At the r2SCAN level, GeSiO4 (space group Cmcm) shows a bulk modulus of 141 GPa. As measured, GaAlO3 (alloy, R-3c) has a band gap of 6.45 eV (film, XPS energy-loss onset). According to HSE06, GaAlO3 (space group Pna21) has a calculated least direct gap of 5.46 eV. According to r²SCAN+U, FeMgSiO4 (space group Imma) has a calculated band gap of 3.32 eV. According to r²SCAN+rVV10, potassium hexafluoroplatinate(IV) (space group Fm-3m) has a density of 4.77 g/cm³, an energy above competing phases of 23 meV/atom and a cohesive energy of 3.87 eV/atom. According to r2SCAN, NiCe2N2 (space group I4/mmm) has a density of 8.06 g/cm³, an energy above competing phases of 4 meV/atom, a cohesive energy of 5.79 eV/atom and a states at Fermi level of 0.65 per eV per atom. According to PET-OMat-S (machine-learned potential), the (010) surface of PtNiGe2 (space group P21/c) (5.9 Å film) has a surface energy of 0.85 J/m². At the r²SCAN+rVV10 level, Ba2SnTeO6 (space group Fm-3m) shows a magnetic moment of 0.00 μB per atom. At the r²SCAN+rVV10 level, RbIrTaO6 (space group Imm2) shows a density of 6.80 g/cm³, an energy above competing phases of 27 meV/atom and a cohesive energy of 5.68 eV/atom. At the r²SCAN+U level, Mo2Cs3F9 (space group R3m) shows a calculated least direct gap of 4.80 eV. According to HSE06, on the structure from r²SCAN+rVV10, Na3PO4 (space group Pmn21) has an electronic permittivity in HSE06 of 2.12. In the lab, GaSeBr (phase not stated) shows a density of 3.96 g/cm³. At the r²SCAN+rVV10 level, GaSeBr (space group Pnnm) shows a density of 4.61 g/cm³, an energy above competing phases of 8 meV/atom and a cohesive energy of 3.23 eV/atom. At the r²SCAN+rVV10 level, V2AlRb3O8 (space group P-3m1) shows a volume of 15.0 Å³ per atom. At the r2SCAN level, RhCoF6 (space group R-3) shows a density of 4.86 g/cm³, an energy above competing phases of -8 meV/atom and a cohesive energy of 3.92 eV/atom. When LiBr (Fm-3m) is measured, the volume is 20.81 Å³/atom (diffraction). At the PBE level, NaCl-type lithium bromide shows a volume of 20.9 Å³ per atom. At the r²SCAN+rVV10 with independent particles and r²SCAN+rVV10's gap, where absorption reaches 1 per μm level, rubidium auride (space group Cmcm) shows a photon energy at which absorption reaches 1 per μm of 0.25 eV. According to PBEsol, Zn2Ni2SbAs (space group P4mm) (ε = -1.5% along [001], all other strain components zero) has a calculated band gap of 0.00 eV. At the r2SCAN level, Sn2ZrS6 (space group P-3m1) shows a formation energy of -0.93 eV per atom. According to r2SCAN, Ni2CoMgB2 (space group P6_222) (ISPIN = 1) has a density of 6.31 g/cm³, a cohesive energy of 5.00 eV/atom and a states at Fermi level of 0.175 per eV per atom. According to r²SCAN+U+rVV10, KVBr3 (space group R-3c) has a largest atomic moment of 2.59 μB, a magnetisation of 0.00 T and a lead of parallel spins over the best other order of -15 meV per magnetic atom. At the DD-r²SCANH level, LiNO3 (space group R-3c) shows an excess of the least direct gap over the band gap by DD-r2SCANH of 0.41 eV. According to PBE+D3(BJ), a sheet of ε-InSe (space group P-6m2) (3 layers) has a cleavage energy of 0.31 J/m². In experiments on Be2CaN2 (I4/mcm), the volume is 10.64 Å³/atom (diffraction). At the r²SCAN+rVV10 level, Be2CaN2 (space group I4/mcm) shows a volume of 10.4 Å³ per atom. At the HSE06 level, NbHg2Cl7 (space group Cm) shows a calculated least direct gap of 2.34 eV. At the r²SCAN+rVV10 level, NaAgSn2Te3 (space group R3m) shows a static dielectric constant of 254.0.